DFT results

At the HSE06 level, BiAuPd2 [Fm-3m] shows a computed band-gap energy (incl. SOC) of 0.00 eV.
According to r2SCAN, La5Au2Zn [I4/mcm] has a computed band-gap energy (incl. SOC) of 0.00 eV.
According to r²SCAN+rVV10, GaHg2Br [P2_1/m] has a computed band-gap energy (incl. SOC) of 0.00 eV.
At the HSE06 level, a chemically disordered alloy of InN0.933P0.067 [P6_3mc] shows a computed band-gap energy (incl. SOC) of 0.48 eV and a computed band-gap bowing of 3.85 eV.
According to HSE06, ordered Zr0.875Ti0.125O2 [P1] has a computed band-gap energy (incl. SOC) of 4.82 eV.
According to HSE06, ordered Ba0.5Ca0.5AuSb [P-3m1] has a computed band-gap energy (incl. SOC) of 0.00 eV.
At the HSE06 level, La2PdPt3As4 [P-4m2] shows a computed band-gap energy (incl. SOC) of 0.00 eV.
At the HSE06 level, antimony arsenide (SbAs) [C2/m] shows a computed band-gap energy (incl. SOC) of 0.00 eV. When SbAs (R3m) is measured, the band gap is 0 eV (metallic, no gap).